Calculated properties

Compound  Space group  Case  experiment  Method  Remark  Result
Sr3CuSbTe2  P6_3/mmc, #194  -  -  DD-r2SCANH with spin-orbit coupling  -  offset of the lowest direct gap above the band gap computed with DD-r²SCANH 0.83 eV
PrAsS  Pnma, #62  -  -  r2SCAN  -  small-sphere absorption in water over the 400–700 nm range 11 μm²/μm³; small-sphere absorption in water over the 700–1350 nm range 3.7 μm²/μm³
Mg-Rh compound Mg3Rh  P6_3/mmc, #194  -  Mg3Rh (P63cm): volume = 18.62 Å³/atom (diffraction)  r2SCAN  -  average volume per atom 18.6 Å³/atom
yttrium fluorosulfide  P6_3/mmc, #194  -  -  HSE06  -  calculated E_gap 3.58 eV
silver strontium cadmium chloride (Ag2SrCdCl6)  R3, #146  -  -  HSE06  -  calculated minimum direct band gap 3.758 eV
rubidium gold fluoride (RbAuF6)  R-3, #148  -  -  SevenNet-0 (machine-learned potential)  -  formation enthalpy -1.49 eV per atom
Y5Ge3 on an α-Ga2O3 (0001) substrate  -  -  -  r2SCAN with HSE06 band edges  this method failed its lab check  n-type Schottky barrier 0.05 eV; p-type Schottky barrier 4.58 eV
CaRuAsF  P4/nmm, #129  -  -  PBEsol+DMFT  -  largest long-lived d-shell local moment in the paramagnetic state 0.075 Bohr magnetons; largest equal-time local magnetic moment of any d shell 1.446 Bohr magnetons; m*/m_band 1.151
a-Al2O3 with a Ti3Tc metal gate  -  -  -  r2SCAN with HSE06 band edges  a learned potential made the glass; doubtful  p-type Schottky barrier 4.60 eV
LiAgO  F-43m  -  -  PBEsol  -  minimum optical phonon frequency ω_min at the Γ point (imaginary modes negative) 82.13 1/cm
strontium lead selenide (SrPb5Se6)  C2/m, #12  -  -  r2SCAN  -  minimum optical phonon frequency ω_min at the Γ point (imaginary modes negative) 37.77 1/cm
lanthanum zirconium silver antimonide (LaZrAg2Sb2)  P-3m1, #164  -  -  PBEsol  without LO-TO splitting  highest Γ-point phonon frequency 178 1/cm
silver copper aluminum telluride (AgCuAl2Te4)  I-4, #82  -  -  HSE06  -  calculated E_gap 2.08 eV
V-W-Al compound V6WAl  Pm-3, #200  -  -  r2SCAN  -  number of electrons in occupied 3d states per V atom 4.0; mean energy of the filled vanadium 3d states measured from the Fermi level -1.44 eV; number of electrons in occupied 5d states per W atom 5.1; mean energy of the filled tungsten 5d states measured from the Fermi level -2.30 eV; number of electrons in occupied 3p states per Al atom 2.6; mean energy of the filled aluminum 3p states measured from the Fermi level -2.63 eV
rhodium zinc germanide (RhZn2Ge2)  C2/m, #12  -  -  r2SCAN  -  rhodium 4d density of states at the Fermi energy per eV per rhodium atom 0.33; zinc 3d density of states at the Fermi energy per eV per zinc atom 0.010; germanium 4s density of states at the Fermi energy per eV per germanium atom 0.035; germanium 4p density of states at the Fermi energy per eV per germanium atom 0.30
AgGeTaO5  C2/c  -  -  r2SCAN  -  principal EFG component Vzz at the Ta site -19.8 ×10²¹ V/m²; ηQ(Ta) 0.81; modulus of the tantalum nuclear quadrupole coupling e²Qq/h 1514 MHz; highest Ta NQR frequency 301 MHz
Mo2Pd3Pt4  C2/m  -  -  r2SCAN  -  ηQ(Mo) 0.98; modulus of the molybdenum nuclear quadrupole coupling e²Qq/h 1.56 MHz; highest Mo NQR frequency 0.413 MHz
Na2MgGeBr6  R3  -  -  r2SCAN+rVV10 shifted to the HSE06 gap  -  optical absorption edge at 1 μm⁻¹ (direct transitions only) 4.13 eV; calculated E_onset − Eg 0.19 eV; optical absorption edge at 10 μm⁻¹ (direct transitions only) 4.17 eV; α_direct at λ = 589 nm 0.00 per μm; photovoltaic efficiency limit of a 0.5 μm film from direct optical transitions 0.0 %
C4H8Br2CdO4Pb2  P-1  -  -  r2SCAN+rVV10  -  number of electrons in occupied 4p states per Br atom 5.6; occupied Br 4p band center relative to the valence band maximum -1.37 eV
Y-Ni-In compound YNi2In  Pmma, #51  -  -  PBEsol  -  formation enthalpy -0.49 eV per atom
ordered Ba0.5Sr0.5AmO3  P2_1/m, #11  -  -  r2SCAN  -  largest sphere-integrated spin magnetic moment 4.62 Bohr magnetons; mean spin splitting ⟨ΔEs⟩ of the filled bands (topmost 1 eV) 0.002 eV; average spin splitting in the lowest 1 eV of unoccupied states 0.001 eV; energy by which the best altermagnetic configuration is favored over the best non-altermagnetic one 4.4 meV per magnetic atom
potassium sodium beryllium iodide (KNaBeI4)  P2_1/m, #11  -  -  r2SCAN+rVV10  -  mean net atomic charge of K from Bader analysis 0.85 e; mean net atomic charge of Na from Bader analysis 0.88 e; mean net atomic charge of Be from Bader analysis 1.62 e; mean net atomic charge of I from Bader analysis -0.84 e
ordered Sn0.5Si1.5GeC  P3m1, #156  aluminum replacing silicon (next to 3 C and 1 Ge), 1 of 12 replaced  -  r2SCAN  -  ΔE_sub -1.60 eV
platinum copper boride (Pt6Cu2B)  Fm-3m, #225  -  -  r2SCAN  -  platinum 5d density of states at the Fermi energy per eV per platinum atom 0.94; copper 3d density of states at the Fermi energy per eV per copper atom 0.24; boron 2p density of states at the Fermi energy per eV per boron atom 0.23
Y3Rh9Sn3P2  P-62m  -  -  r2SCAN  -  stiffness matrix element C11 260 GPa; stiffness matrix element C12 101 GPa; stiffness matrix element C13 134 GPa; stiffness matrix element C33 260 GPa; stiffness matrix element C44 71.5 GPa
Sc-Hf-Zr compound Sc3HfZr  C2/m, #12  -  -  r2SCAN  -  product of resistivity and electron mean free path along the least favourable axis 25.1 ×10⁻¹⁶ Ω m²
Pd-Pt-Au compound Pd3PtAu6  P2_1/m, #11  -  -  r2SCAN  -  ħω_p 5.70 eV; square root of the mean-square Fermi velocity 7.34 ×10⁵ m/s; λ × ρ0 12.0 ×10⁻¹⁶ Ω m²; smallest principal plasma frequency 5.60 eV; maximum plasma frequency 5.79 eV; resistivity–mean free path product along the best axis 11.6 ×10⁻¹⁶ Ω m²
CsAlP2Se3S4  C2, #5  -  -  r2SCAN+rVV10  -  energy above the ground-state hull 2 meV per atom; atomization energy per atom 3.60 eV per atom; D_calc 3.31 g/cc
V2Si  Pnma  -  -  r2SCAN  -  small-sphere absorption in water over the 400–700 nm range 11 μm²/μm³; small-sphere absorption in water over the 700–1350 nm range 4.2 μm²/μm³
Mg-Cu-Ga compound Mg3Cu4Ga2  C2/m, #12  -  -  r2SCAN  -  product of resistivity and electron mean free path along the least favourable axis 18.8 ×10⁻¹⁶ Ω m²
Ag-Cu compound Ag7Cu2  P-1, #2  (100) surface plane, thickness t = 4.8 Å  -  PBEsol  doubtful: a label or description may not fit the structure that was computed  surface energy σ 1.29 J m-2
Sn3PSe2  I4/mmm, #139  -  -  r2SCAN+rVV10  -  density of states at the Fermi energy 0.35 per eV per atom